Task: estimate the DFT-r2SCAN result for CsCa(CO<sub>3</sub>)<sub>2</sub> (#15).
Answer: Ca 3d partial density of states at the Fermi level per eV per Ca atom 0.064, C 2p partial density of states at the Fermi level per eV per C atom 0.001 and O 2p partial density of states at the Fermi level per eV per O atom 0.85

Task: estimate the r2SCAN+rVV10 result for Pd(001) on MoO3(100) (molybdite structure) (remark: this method failed a lab check: a work of adhesion's change between two substrates).
Answer: interfacial cleavage energy 0.88 J/m², work of adhesion (limited to the metal's work of cohesion) 0.88 J/m² and angle of contact 125 degrees

Q: What does r2SCAN+rVV10 give for an orthorhombic Bi<sub>2</sub>SiO<sub>5</sub>(100)/antifluorite Na<sub>2</sub>Te(110) junction?
A: The work of separation (WoS) is 0.755 J/m² and the shortest film–substrate distance is 2.18 Å.

Task: estimate the DFT-r2SCAN result for otavite (cadmium carbonate).
Answer: ΔE(VB1–VB2) 0.31 eV

Task: estimate the DFT-r2SCAN result for MgWO<sub>4</sub> (magnesium tungstate) (#65).
Answer: formation energy per atom -2.5 eV atom⁻¹
Measurements on MgWO4 (P2/c) find a formation enthalpy of -1517 kJ/mol, or -2.621 eV/atom (298 K, Kubaschewski's thermochemical tables).

Q: What does DFT-r2SCAN give for ordered Mg<sub>0.5</sub>Cd<sub>0.5</sub>S (#156) (ε<sub>biax</sub> = +1% in the (10-10) plane)?
A: The calculated bandgap is 2.4 eV.

Task: estimate the DFT-r2SCAN result for BaLuCu<sub>2</sub>Ge<sub>2</sub> (#164).
Answer: V/N 22 Å³/atom

Task: estimate the r2SCAN+rVV10 result for MgMoTeO6 (P21212).
Answer: compression modulus 68 GPa

Q: What does DFT-r2SCAN give for SrPt<sub>3</sub>Zn<sub>2</sub> (#191)?
A: The avg. Bader charge (Sr) is 1.45 e, the avg. Bader charge (Pt) is -0.79 e and the avg. Bader charge (Zn) is 0.45 e.

Q: What does HISS give for Ti<sub>3</sub>Mo (#71) (in the unit cell of V<sub>3</sub>Mo)?
A: The calculated bandgap is 0.0 eV.

Q: What does PBEsol+D3(BJ) give for C10H12N2 (P21/c) (at 1.5 GPa)?
A: The m<sub>e</sub>* is 1.30 m_0.

Q: What does r2SCAN with HSE06 band edges give for substitutional cobalt on the zirconium site (Co<sub>Zr</sub>) in Zr<sub>2</sub>ON<sub>2</sub> (#1) (1a position with (x, y, z) = (0.53, 0.27, 0.33))?
A: The zero-phonon line energy E<sub>ZPL</sub> for capture of a hole by the defect with charge -2 is 1.50 eV, the lattice relaxation energy for hole capture by the -2 charge state is 0.71 eV, the mean phonon energy ħω for hole capture at q = -2 is 46 meV, the lower bound on the HR factor for hole capture at charge -2 is 15.3, the classical NMP hole-capture barrier (initial charge state -2) is 0.22 eV and the PL peak position for radiative hole capture by the -2 charge state is 0.79 eV.